DFT-PBEsol predicts that the (001) face of ferruccite (NaBF₄) (10.4 Å film) has a surface electron affinity of 1.4 eV.
optB88-vdW predicts that the (112̄0) face of Ga₂NP (space group P3m1) (7.1 Å film) has a surface electron affinity of 4.6 eV.
DFT-PBEsol predicts that the (112̄0) face of GeS (space group R3m) (3.8 Å film) has a surface electron affinity of 4.0 eV. In experiments on GeS (Pnma), the surface electron affinity is 4.11 eV (photoemission ionisation energy minus band gap).
DFT-r2SCAN predicts that a sheet of Cs2O has an electron affinity of 0.8 eV.
DFT-PBEsol predicts that the (112̄0) face of AlInO₃ (space group R3c) (7.7 Å film) has a surface electron affinity of 4.8 eV.
PBE+D3 gives the (112̄0) face of MgGeN₂ (space group P3m1) (4.8 Å film) a surface electron affinity of 4.2 eV.
HSEsol gives the (110) face of cubic BSb (9.3 Å film) a surface electron affinity of 4.3 eV.
DFT-PBEsol gives the (11-20) surface of InAlSb2 (space group P3m1) (4.5 Å film) a surface electron affinity of 3.8 eV.
DFT-PBEsol gives a sheet of In3GaSe3S (remark: doubtful) an electron affinity of 4.5 eV.
DFT-r2SCAN predicts that the (11-20) surface of In2NAs (space group P3m1) (7.7 Å film) has a surface electron affinity of 4.6 eV.
DFT-PBEsol predicts that a 2D slab of ordered W₀.₇₅Mo₀.₂₅S₂ has an electron affinity of 4.0 eV.
r2SCAN+D3(BJ) gives a 2D slab of ordered SnS₀.₅SeTe₀.₅ (space group Pm) (2 layers) (remark: doubtful) a surface electron affinity of 5.6 eV.
DFT-PBEsol predicts that the (100) face of ordered MgSe₀.₄Te₀.₆ (space group C2/m) (13.7 Å film) has a surface electron affinity of 4.1 eV.
DFT-PBEsol gives the (112̄0) face of Al₂InN₂P (space group P3m1) (5.2 Å film) a surface electron affinity of 4.6 eV.
DFT (LDA) predicts that the (0001) face of 4H-Ge (space group P6₃/mmc) (6.6 Å film, hydrogen-capped) has a surface electron affinity of 4.1 eV.
optB86b-vdW gives a 2D slab of 1T-HfS₂ (4 layers) a surface electron affinity of 5.4 eV.
PBE+D3 predicts that a 2D slab of ZnSnSe₂ (two layers, parallel, Se over Se) (remark: doubtful) has an electron affinity of 5.6 eV.
HSEsol predicts that the (010) surface of Cu2SnS3 (space group Cc) (5.8 Å film) has a surface electron affinity of 4.8 eV.
PBE+D3(BJ) gives a 2D slab of SnZnBr₆ (space group R3) (2 layers) a surface electron affinity of 5.1 eV.
DFT-PBEsol gives the (112̄0) face of ordered Ga₀.₇₅Al₀.₂₅P₀.₇₅As₀.₂₅ (space group R3m) (3.9 Å film) a surface electron affinity of 3.8 eV.
DFT-PBE gives the (110) face of chalcopyrite InCuSe₂ (space group I4̄2d) (4.2 Å film) a surface electron affinity of 4.1 eV. When InCuSe2 (I-42d) is measured, the surface electron affinity is 4.58 eV.
DFT-HSE06 predicts that a 2D slab of ScGe₂SbS₅ (space group P3m1) (1 layer) (remark: doubtful) has a surface electron affinity of 5.7 eV.
DFT-PBE gives the (100) surface of rutile TiO2 (space group P42/mnm) (6.9 Å film) a surface electron affinity of 5.8 eV. In experiments on TiO2 (rutile, P42/mnm), the surface electron affinity is 4 eV (single crystal, derived from Au barrier height, assuming effective mass 9 m0, Au Schottky barrier).
rSCAN gives a 2D slab of ordered TiNCl₀.₅Br₀.₅ (space group R3m) (2 layers) (remark: doubtful) a surface electron affinity of 5.4 eV.
DFT-PBE predicts that the (110) face of chalcopyrite SnMgAs₂ (space group I4̄2d) (8.7 Å film) has a surface electron affinity of 4.3 eV.
PBE+D3(BJ) predicts that a 2D slab of ordered W₀.₅Mo₀.₅SSe (space group Cm) (2 layers) (remark: doubtful) has a surface electron affinity of 4.0 eV.
HSEsol gives a 2D slab of PtSSe (two layers, turned 180°, Se over Se) (remark: doubtful) an electron affinity of 5.2 eV.
DFT-HSE06 predicts that a slab model of the (112̄0) surface of GaInNAs (about 8 Å thick (on the ordered crystal's own axes), with P for the outermost As) has an electron affinity of 4.4 eV.
DFT-PBE gives the (100) surface of KLaHf2O6 (space group Imm2) (5.9 Å film) a surface electron affinity of 1.9 eV.
PBE+D3 predicts that the (100) surface of orthorhombic ZnGeN2 (space group Pna21) (11.0 Å film) has a surface electron affinity of 4.1 eV.
DFT-PBEsol predicts that the (100) surface of InAl2P2As (space group Imm2) (8.0 Å film) has a surface electron affinity of 4.2 eV.
HSE06@PBE gives the (010) surface of Ga2AsP (space group Cm) (17.6 Å film) a surface electron affinity of 3.6 eV.